Simulation summary

Compound & Symmetry & Case & measured & Method & Remark & Result \\
\hline
Sr2NiPd4As3 & P-4m2 & - & - & r²SCAN & - & distance between the nearest nickel and palladium atoms 2.49 Å; distance between the nearest palladium and arsenic atoms 2.49 Å; distance between the nearest strontium and nickel atoms 3.30 Å \\
CaLaPd4Al2 & P-6m2, No. 187 & - & - & r²SCAN & - & E_form -0.8 eV atom⁻¹ \\
CsOsO4 & Pbcn, No. 60 & - & - & HSE06 & - & computed minimum direct band gap 1.90 eV \\
2H-WSe2 & P6_3/mmc, No. 194 & lanthanum-for-tungsten substitution & - & HSE06 & further charges may be stable & free-to-bound emission linewidth at 300 K (electron capture in charge state 0) 0.18 eV \\
Tl3Br2Cl & Immm, No. 71 & - & - & r2SCAN+rVV10 & - & E(VB) − E(VB−1) 0.60 eV \\
BaAg3Ga & Fmm2 & - & - & r²SCAN & - & electric field gradient (EFG) V_zz at barium nuclei -2.64 ×10²¹ V/m²; quadrupole asymmetry parameter for barium 0.14; absolute value of the nuclear quadrupole coupling constant of barium 15.0 MHz; highest-frequency Ba NQR line 7.54 MHz; electric field gradient (EFG) V_zz at gallium nuclei 1.11 ×10²¹ V/m²; quadrupole asymmetry parameter for gallium 0.14 \\
GaAlSSe2 & Cc, No. 9 & -3% (001) biaxial strain & - & r²SCAN & - & wavenumber of the lowest-lying optical phonon at the Brillouin zone centre (negative if imaginary) 66.75 cm-1 \\
PBr5 & Pbcm & - & a = 5.62, b = 16.91, c = 8.29 Å (diffraction, on the paper's own axes) & PBEsol & - & unit cell dimension a 5.870 Å; unit-cell edge length b 17.63 Å; unit-cell edge length c 8.402 Å \\